Computed values

r²SCAN run on rhombohedral La3CoIn (R-3c, No. 167) finished: reflectance (450 nm) = 50 %, reflectance (550 nm) = 53 %, reflectance (633 nm) = 51 %, reflectance (650 nm) = 52 %
HSE run on WTe2 (P-6m2) finished: theoretical least direct gap = 1.45 eV, theoretical band gap with spin-orbit coupling = 0.97 eV, theoretical least direct gap with spin-orbit coupling = 1.02 eV [lab value: WTe2 (Pmn21): band gap = 0.07 eV (nanostructure, 1 layer, micro-focus laser ARPES at 30-40 K)]
r²SCAN run on orthorhombic YPd2Si (Pnma, No. 62) finished: resistivity rise at 300 K = 0.36 % per K, resistivity at 77 K = 11 μΩ cm, resistivity of 8nm wire along best of three axes at 300 K = 67 μΩ cm, current weighted mean free path at 300 K = 5.3 nm, Drude lifetime at 300 K = 13 fs, electronic thermal conductivity by Wiedemann Franz at 300 K = 11 W/(m K)
r²SCAN run on monoclinic Ba2AgAuZn (P21/m, No. 11) finished: plasma frequency = 2.43 eV, rms Fermi velocity = 3.56 ×10⁵ m/s, resistivity times mean free path = 32.2 ×10⁻¹⁶ Ω m², lowest plasma frequency = 1.87 eV, highest plasma frequency = 2.99 eV, resistivity times mean free path along best axis = 23.3 ×10⁻¹⁶ Ω m²
LDA run on tetragonal GaAl2As2Sb (I-4m2, No. 119) finished: transverse speed of sound in a polycrystal = 2.876 km/s, elastic Debye temperature = 329.0 K
r²SCAN run on orthorhombic Lu-211 (Pnma, No. 62) finished: distance to the next valence band of its spin = 0.00 eV
PET-OMAD-S (machine-learned potential) run on monoclinic Rh6SnPb (C2/m, No. 12), C2/m site ordering finished: bulk modulus = 228 GPa
r²SCAN run on tetragonal ordered Zr0.5Ti1.5Cu (P4mm, No. 99), (1 0 1) surface, Cu-terminated, with Cu and ZrTi beneath and, on the other side, terminated by 2 Ti, with ZrTi beneath finished: mean surface energy = 2.21 J/m², mean tensile surface stress averaged over directions = 2.1 N/m
r²SCAN run on W2RhPt (Cmmm) finished: states at the Fermi level per eV per atom of its element (W 5d) = 0.72, states at the Fermi level per eV per atom of its element (Rh 4d) = 0.42, states at the Fermi level per eV per atom of its element (Pt 5d) = 0.30
r²SCAN run on orthorhombic Ca3Mg11 (Immm, No. 71) finished: resistivity times mean free path along worst axis = 18.0 ×10⁻¹⁶ Ω m²
r²SCAN run on V2Mo3Cr4 (P-3m1) finished: electrons per atom (filled shells, V 3d) = 3.8, band centre from the Fermi level (filled shells, V 3d) = -1.69 eV, electrons per atom (filled shells, Mo 4d) = 5.3, band centre from the Fermi level (filled shells, Mo 4d) = -2.61 eV, electrons per atom (filled shells, Cr 3d) = 5.1, band centre from the Fermi level (filled shells, Cr 3d) = -1.89 eV
r²SCAN run on tetragonal SrYZn2 (P4/mmm, No. 123) finished: mean Bader charge (Sr) = 1.25 e, mean Bader charge (Y) = 1.48 e, mean Bader charge (Zn) = -1.36 e
r²SCAN run on La3IrGa3Ge2 (P-62m) finished: elastic constant (C11) = 105 GPa, elastic constant (C12) = 57.6 GPa, elastic constant (C13) = 56.5 GPa, elastic constant (C33) = 173 GPa, elastic constant (C44) = 66.1 GPa
r²SCAN run on CaPtGe2 (Cmcm) finished: mean Bader basin volume (Ca) = 14.2 Å³, mean Bader basin volume (Pt) = 25.3 Å³, mean Bader basin volume (Ge) = 21.0 Å³
r²SCAN run on orthorhombic Ag5Au2In (Pbam, No. 55) finished: unscreened plasma energy of free electrons = 7.05 eV, least unscreened plasma energy over polarisations = 6.73 eV, plasmonic quality −ε1/ε2 at 633 nm = 1.9, sunlight absorbed by an opaque piece = 15 %, daylight through a 10 nm film = 38 %, width of hyperbolic range = 0.00 eV
r²SCAN run on orthorhombic Pr3ReO7 (Cmcm, No. 63) finished: bulk modulus = 140 GPa
GGA-PBEsol run on tetragonal Ag5Cu3 (I4mm, No. 107) finished: density of states within about 0.2 eV of the Fermi level = 0.253 states/eV per atom, elastic constant C11 = 163.0 GPa, elastic constant C12 = 116.7 GPa, elastic constant C13 = 121.9 GPa, elastic constant C33 = 147.4 GPa, elastic constant C44 = 62.00 GPa
GGA-PBEsol run on tetragonal FePdNi2N (P4/mmm, No. 123) finished: theoretical band gap = 0.00 eV
r²SCAN run on orthorhombic ZrTi2Co (Cmcm, No. 63) finished: formation energy = -0.16 eV/atom
r2SCAN+U run on trigonal Ni4B2S6O25 (P-3, No. 147) (remark: the magnetic order is undecided) finished: largest atomic moment = 1.74 μB, magnetisation = 0.23 T, lead of parallel spins over the best other order = 0.0 meV per magnetic atom
HSE06+SOC run on Hg2CdS3 (Cc) finished: undoped conductivity over relaxation time (600 K) = 0.00061 ×10¹⁸ per Ω m s, undoped conductivity over relaxation time (900 K) = 0.023 ×10¹⁸ per Ω m s
r2SCAN+rVV10 run on orthorhombic K2Ag2Te3 (Cmcm, No. 63) finished: mean Bader charge (K) = 0.79 e, mean Bader charge (Ag) = 0.09 e, mean Bader charge (Te) = -0.59 e
HSE06+SOC run on monoclinic C4H8BNaO4 (C2/c, No. 15), p-type conduction finished: Seebeck coefficient at 600 K (doping 1e+18 per cm³) = 732 μV/K, Seebeck coefficient at 600 K (doping 1e+19 per cm³) = 533 μV/K, Seebeck coefficient at 600 K (doping 1e+20 per cm³) = 335 μV/K, Seebeck coefficient at 600 K (doping 1e+21 per cm³) = 136 μV/K
GGA-PBEsol run on hexagonal Mo4RuAlN2 (P-6m2, No. 187) finished: volume = 12.4 Å³/atom
r2SCAN+rVV10 run on rhombohedral chromium germanium tritelluride (R-3, No. 148) finished: magnetic moment = 0.60 μB/atom [lab value: saturation moment per atom = 0.6 μB (layered van der Waals honeycomb, single crystal, 2 K, isothermal magnetization)]
r²SCAN run on orthorhombic thallous perchlorate (Pnma, No. 62) finished: bulk modulus = 21 GPa [lab value: bulk modulus = 18 GPa]
r²SCAN run on tetragonal TaNb4Ga3 (I4/mcm, No. 140) finished: field gradient Vzz (Ta) = 12.0 ×10²¹ V/m², field gradient's asymmetry (Ta) = 0.00, quadrupole coupling size (Ta) = 917 MHz, highest NQR line (Ta) = 197 MHz, field gradient Vzz (Nb) = -1.55 ×10²¹ V/m², field gradient's asymmetry (Nb) = 0.66
HSE run on hexagonal SrPdAg4 (P-6m2, No. 187), biaxially strained by -3% in the (10-10) plane finished: density of states within about 0.2 eV of the Fermi level = 0.274 states/eV per atom, energy relative to the unstrained cell = 16.62 meV/atom, mean in-plane stress, positive in tension = -4.101 GPa
r2SCAN+rVV10 run on hexagonal ordered In0.25Ga0.75Se (P63mc, No. 186), at a temperature of 300 K finished: frequency below which heat is carried in 100 nm grains (50%) = 61 cm-1, frequency below which heat is carried in 100 nm grains (90%) = 101 cm-1
r2SCAN+U run on monoclinic ZnFe2(PO4)2 (C2/c, No. 15) finished: electron mass (at 7° from [10−1]) = 0.73 m_e, electron mass (at 11° from [101]) = 0.78 m_e, electron mass (along b) = 0.86 m_e
r2SCAN+rVV10 run on monoclinic ordered Sr2.5Ca0.5Bi2 (C2/m, No. 12) finished: volume = 39.7 Å³/atom
r²SCAN run on orthorhombic ErNbN2 (Pnma, No. 62), neutral nitrogen vacancy (V_N) (remark: 4f moments left out) finished: change of the net moment by a vacancy = 0.00 μB